Calculated properties

Rh3CuNi4 [Cmmm] / PBEsol+DMFT / electronic heat capacity coefficient γ: 50.992 mJ/(mol K²)
VWB2 [Amm2] / r2SCAN meta-GGA / energy above hull: 0.0 meV/atom / cohesive energy: 6.95 eV/atom / states at Fermi level: 0.42 per eV per atom / unenhanced Sommerfeld coefficient: 4.00 mJ/(mol K²) / density: 11.02 g/cm³ / formation energy with spin-orbit coupling: -0.686 eV/atom
Pd2PtSn [P4/mmm] / PBEsol+DMFT / electronic heat capacity coefficient γ: 1.832 mJ/(mol K²)
Ni2In3 / r2SCAN meta-GGA / volume change on forming from the elements: -11.9 % / heat of formation: -107.5 kJ/mol / energy above competing phases: -10.0 kJ/mol
ordered Mg0.5Cd0.5S [I4_1/amd] / r2SCAN meta-GGA / vibrational entropy (50 K): 5.8 J/(mol K) / vibrational entropy (100 K): 20.4 J/(mol K) / vibrational entropy (200 K): 46.0 J/(mol K) / vibrational entropy (298 K): 63.8 J/(mol K) / vibrational entropy (600 K): 97.4 J/(mol K) / vibrational entropy (1000 K): 122.6 J/(mol K)
ordered W0.5Mo0.5S2 [P-3m1] / r²SCAN+rVV10 / isochoric heat capacity (50 K): 8.4 J/(mol K) / isochoric heat capacity (100 K): 25.2 J/(mol K) / isochoric heat capacity (200 K): 51.6 J/(mol K) / isochoric heat capacity (298 K): 62.7 J/(mol K) / isochoric heat capacity (600 K): 71.4 J/(mol K) / isochoric heat capacity (1000 K): 73.5 J/(mol K)
CaY2Ni4Ga2 [C2/m] / r2SCAN meta-GGA / energy above hull: 14 meV/atom / cohesive energy: 4.35 eV/atom / states at Fermi level: 0.62 per eV per atom / unenhanced Sommerfeld coefficient: 13.05 mJ/(mol K²) / density: 6.09 g/cm³
Z-phase CrNbN / r2SCAN meta-GGA / vibrational entropy (50 K): 1.5 J/(mol K) / vibrational entropy (100 K): 11.1 J/(mol K) / vibrational entropy (200 K): 36.3 J/(mol K) / vibrational entropy (298 K): 57.6 J/(mol K) / vibrational entropy (600 K): 103.5 J/(mol K) / vibrational entropy (1000 K): 140.1 J/(mol K)
SrZrTe4 [Cmcm] / r²SCAN+rVV10 / energy above hull: 116 meV/atom / cohesive energy: 4.11 eV/atom / states at Fermi level: 0.40 per eV per atom / unenhanced Sommerfeld coefficient: 5.70 mJ/(mol K²) / density: 5.79 g/cm³ / formation energy with spin-orbit coupling: -1.114 eV/atom
Sc3Hf2Zr [P21/m] / r2SCAN meta-GGA / energy above hull: 26 meV/atom / cohesive energy: 5.07 eV/atom / states at Fermi level: 1.34 per eV per atom / unenhanced Sommerfeld coefficient: 19.02 mJ/(mol K²) / density: 6.87 g/cm³ / formation energy with spin-orbit coupling: 0.014 eV/atom
rubidium carbonate (Rb2CO3) [P2_1/c] / r2SCAN meta-GGA / vibrational entropy (50 K): 28.8 J/(mol K) / vibrational entropy (100 K): 74.4 J/(mol K) / vibrational entropy (200 K): 136.2 J/(mol K) / vibrational entropy (298 K): 177.0 J/(mol K) / vibrational entropy (600 K): 261.0 J/(mol K) / vibrational entropy (1000 K): 330.6 J/(mol K); vs observed: standard entropy 181.3 J/(mol K) (298.15 K, evaluated compilation)
Sr2FeAuS4 [Pmc21] / PET-OMat, harmonic, on a structure that the potential relaxed and DFT didn't / ratio of the lowest phonon gap's upper edge to its lower (1 if there is no gap) by a learned potential: 1.22 / zero-point energy by a learned potential: 28.9 meV per atom / vibrational entropy at 298 K by a learned potential: 312.0 J/(mol K)
strontium magnesium pyrophosphate (SrMgP2O7) [P2_1/c] / r2SCAN meta-GGA / vibrational entropy (50 K): 12 J/(mol K) / vibrational entropy (100 K): 46 J/(mol K) / vibrational entropy (200 K): 121 J/(mol K) / vibrational entropy (298 K): 184 J/(mol K) / vibrational entropy (600 K): 331 J/(mol K) / vibrational entropy (1000 K): 459 J/(mol K)
K2BiRuO6 [Fm-3m] / PBEsol+DMFT / electronic heat capacity coefficient γ: 62.45 mJ/(mol K²)
Hf2TiTaAl3 [P6mm] / r²SCAN, quasi-harmonic to first order, at constant pressure, with the electrons' part, if any / heat capacity at constant pressure at 300 K by r2SCAN: 161.7 J/(mol K)
Ir4Co6AgRh [Fmm2] / PBEsol+DMFT / electronic heat capacity coefficient γ: 114.14 mJ/(mol K²)
LaNiRh [Imma] / r2SCAN meta-GGA / energy above hull: 26 meV/atom / cohesive energy: 5.21 eV/atom / states at Fermi level: 0.65 per eV per atom / unenhanced Sommerfeld coefficient: 4.56 mJ/(mol K²) / density: 9.56 g/cm³
InGaPSb [P222_1] / r2SCAN meta-GGA / lowest optical phonon at the zone centre (negative if imaginary): 53.72 cm⁻¹ / mean linear thermal expansion coefficient at 300 K: 5.718 10⁻⁶/K / mean Grüneisen parameter at 300 K: 0.715 / heat capacity at constant pressure at 300 K: 93.40 J/(mol K) / entropy at 298.15 K: 141.24 J/(mol K)
Co2AlGe2 [P-3m1], +2% biaxial strain in the (0001) plane / PBEsol+DMFT / electronic heat capacity coefficient γ: 4.830 mJ/(mol K²)
La3IrPd2 [Cmmm] / r2SCAN meta-GGA / energy above hull: 81 meV/atom / cohesive energy: 5.29 eV/atom / states at Fermi level: 0.54 per eV per atom / unenhanced Sommerfeld coefficient: 7.56 mJ/(mol K²) / density: 9.44 g/cm³ / formation energy with spin-orbit coupling: -0.756 eV/atom
LaCoPbN [P4/nmm] / PBEsol+DMFT / electronic heat capacity coefficient γ: 16.908 mJ/(mol K²)
YTi2N3 [P-3m1], on the lattice of YZr2N3 / PBEsol+DMFT / electronic heat capacity coefficient γ: 7.770 mJ/(mol K²)
Sc5Al [Cm] / r2SCAN meta-GGA / energy above hull: 73 meV/atom / cohesive energy: 4.08 eV/atom / states at Fermi level: 0.83 per eV per atom / unenhanced Sommerfeld coefficient: 11.70 mJ/(mol K²) / density: 3.02 g/cm³
NaInGe2O6 pyroxene / r2SCAN meta-GGA / vibrational entropy (50 K): 14 J/(mol K) / vibrational entropy (100 K): 53 J/(mol K) / vibrational entropy (200 K): 135 J/(mol K) / vibrational entropy (298 K): 202 J/(mol K) / vibrational entropy (600 K): 350 J/(mol K) / vibrational entropy (1000 K): 470 J/(mol K)
Cu5Sn4 with 2/12 of the Sn sublattice occupied by Pb / r2SCAN meta-GGA / volume change on forming from the elements: -5.74 % / heat of formation: -0.00362 eV/atom / energy above competing phases: 0.035 eV/atom
CuAlP2Se6 [R3] / r²SCAN+rVV10 / isochoric heat capacity (50 K): 78 J/(mol K) / isochoric heat capacity (100 K): 146 J/(mol K) / isochoric heat capacity (200 K): 204 J/(mol K) / isochoric heat capacity (298 K): 226 J/(mol K) / isochoric heat capacity (600 K): 243 J/(mol K) / isochoric heat capacity (1000 K): 247 J/(mol K)
Fe5NiPt4 [Pmmm] / r2SCAN meta-GGA / energy above hull: 15 meV/atom / cohesive energy: 5.36 eV/atom / states at Fermi level: 0.60 per eV per atom / unenhanced Sommerfeld coefficient: 14.2 mJ/(mol K²) / density: 13.82 g/cm³ / formation energy with spin-orbit coupling: -0.276 eV/atom
Mg6Ag10Ga [P-31m] / r2SCAN meta-GGA / energy above hull: 72 meV/atom / cohesive energy: 2.55 eV/atom / states at Fermi level: 0.31 per eV per atom / unenhanced Sommerfeld coefficient: 12.6 mJ/(mol K²) / density: 6.98 g/cm³
Ti5Co4Rh [P4/mmm] / r2SCAN meta-GGA / energy above hull: 1 meV/atom / cohesive energy: 5.27 eV/atom / states at Fermi level: 0.58 per eV per atom / unenhanced Sommerfeld coefficient: 13.7 mJ/(mol K²) / density: 7.04 g/cm³
FeCoS2 [P-4m2] / PBEsol+DMFT / electronic heat capacity coefficient γ: 5.908 mJ/(mol K²)
Pd5Cu2Al [Pbam] / r2SCAN meta-GGA / energy above hull: 8 meV/atom / cohesive energy: 4.39 eV/atom / states at Fermi level: 0.25 per eV per atom / unenhanced Sommerfeld coefficient: 4.64 mJ/(mol K²) / density: 10.28 g/cm³
Sr3Rh2Ga9 [Immm] / r2SCAN meta-GGA / energy above hull: 77 meV/atom / cohesive energy: 3.53 eV/atom / states at Fermi level: 0.33 per eV per atom / unenhanced Sommerfeld coefficient: 10.8 mJ/(mol K²) / density: 6.41 g/cm³